r²SCAN predicts that hexagonal LiFe6Ge6 (space group P6/mmm, No. 191) has a magnetic moment of 0.00 μB per atom.
r²SCAN predicts that Ta3Ge (space group P42/n) (at 600 K) has a frequency below which heat is carried (50%) of 49 cm-1 and a frequency below which heat is carried (90%) of 99 cm-1.
r²SCAN+rVV10 predicts that germanium-tellurium-selenium glass (21 at.% Ge, 51 at.% Te and 28 at.% Se) (remark: a learned potential made the glass) has a mean Born charge (Ge) of 2.38 e, a mean Born charge (Se) of -1.59 e and a mean Born charge (Te) of -0.10 e.
r²SCAN predicts that the (100) surface of FeMo3S4 (space group P-1) (ending in Fe over S) has an outer atoms move out from slab middle (Fe) of -1.67 Å.
r²SCAN predicts that tetragonal Sr2RhPt3Ge4 (space group P-4m2, No. 115) has a plasma frequency of 4.19 eV, a rms Fermi velocity of 5.44 ×10⁵ m/s, a resistivity times mean free path of 15.9 ×10⁻¹⁶ Ω m², a lowest plasma frequency of 1.76 eV, a highest plasma frequency of 4.98 eV and a resistivity times mean free path along best axis of 11.3 ×10⁻¹⁶ Ω m².
r²SCAN predicts that orthorhombic PdSiSe (space group Pca21, No. 29) has an elastic constant (C44) of 46.0 GPa, an elastic constant (C55) of 54.1 GPa and an elastic constant (C66) of 49.1 GPa.
r²SCAN+rVV10 predicts that triclinic C14H14N2O2S (space group P-1, No. 2) has a calculated least direct gap of 2.71 eV.
r²SCAN+rVV10 gives monoclinic Sb2AsS2 (space group C2/m, No. 12) a barrier to sliding of 6.73 meV/Å² and a barrier to sliding, at the harder gap if there are two of 6.73 meV/Å².
r²SCAN predicts that CoNi5Al6 (space group Cmmm) has a states at the Fermi level of 0.36 per eV per atom.
LDA gives orthorhombic AgCNS (space group Pnnm, No. 58) a volume of 18.3 Å³ per atom. Measurements on it find a volume of 20.16 Å³/atom (diffraction).
r²SCAN gives Hf3Au (space group Pm-3n) a states at Fermi level with spin-orbit coupling of 0.78 per eV per atom.
r²SCAN+rVV10 predicts that Cmc21 Si2N2O(100) on C2/c Nb2O5(100) has a shortest distance across of 1.63 Å.
r²SCAN predicts that tetragonal CaGeTe2 (space group P4/mmm, No. 123) has an energy relative to the R-3m order of -16.84 meV/atom.
PBEsol predicts that orthorhombic RhCu3 (space group Pmm2, No. 25) has a formation energy of 0.07 eV per atom.
HSE06 predicts that orthorhombic Co6Ga5Al (space group Cmmm, No. 65) has a calculated band gap of 0.00 eV.
r²SCAN predicts that trigonal KEr(SeO4)2 (space group P-3, No. 147) (remark: 4f levels left out) has an energy above hull of 0.0 meV/atom and a density of 4.11 g/cm³.
HSE06 gives Ta on Zr's site in amorphous ZrO2 (remark: this method failed its lab check; a learned potential made the glass) a standard deviation over sites of the transition level above valence band (+1/0) of 0.14 eV, a standard deviation over sites of the transition level above valence band (0/-1) of 0.15 eV and a standard deviation over sites of the transition level above valence band (+1/-1) of 0.04 eV.
r²SCAN gives CaScPt2Ga2 (space group P-3m1) a states at the Fermi level of 0.56 per eV per atom.
r²SCAN+rVV10 gives monoclinic CuZrF6·4H2O (space group P21/c, No. 14) a site moments (Cu) of 0.75 μB.
r²SCAN predicts that Na2ZrSe3 (space group C2/m) has a nearest neighbours (Zr–Se) of 2.70 Å and a nearest neighbours (Na–Se) of 2.86 Å.
MACE-MPA-0 (machine-learned potential) gives KNbS3 (space group R-3) (remark: without LO-TO splitting) a highest zone-center phonon of 356 cm⁻¹.
r²SCAN+rVV10 gives tetragonal Cs2AuI6Br (space group I4/mmm, No. 139) an energy above hull of 46 meV/atom, a cohesive energy of 2.34 eV/atom, a density of 5.02 g/cm³ and a formation energy with spin-orbit coupling of -0.782 eV/atom.
evGW0 gives orthorhombic TaO(PO4) (space group Cmcm, No. 63) a calculated band gap of 5.81 eV.
r²SCAN and r²SCAN+rVV10 predicts that monoclinic GeP has a static dielectric constant of 12.2.
MACE-MPA-0 (machine-learned potential) predicts that Li3Cu2O4 (space group C2/m) has a volume of 10.5 Å³ per atom. When it is measured, the volume is 9.74 Å³/atom (diffraction).
r²SCAN gives Eu2Au3In4 (space group P-62m) a magnetic moment of 0.00 μB per atom.
r²SCAN gives trigonal TaNbGaB (space group P-3m1, No. 164) a mean Bader basin volume (Ta) of 14.3 Å³, a mean Bader basin volume (Nb) of 14.2 Å³, a mean Bader basin volume (Ga) of 19.6 Å³ and a mean Bader basin volume (B) of 11.9 Å³.
r²SCAN predicts that La3Pt3Si7 (space group Amm2) has a states at the Fermi level of 0.35 per eV per atom.
r²SCAN predicts that a ScB2 contact to Si (111) has an interface energy of 1.20 J/m².
r²SCAN predicts that hexagonal LiMg(NH3)2(BH4)3 (space group P63/m, No. 176) has a highest NQR line (N) of 2.41 MHz.
r²SCAN+rVV10 gives orthorhombic HfNF (space group Pmmn, No. 59) a quadrupole coupling size (N) of 0.261 MHz, a highest NQR line (N) of 0.239 MHz, a field gradient Vzz (F) of 3.37 ×10²¹ V/m² and a field gradient's asymmetry (F) of 0.64.
PBEsol predicts that monoclinic CrCuTe4 (space group P2/m, No. 10) has a lowest optical phonon at the zone centre (negative if imaginary) of 52.64 cm⁻¹.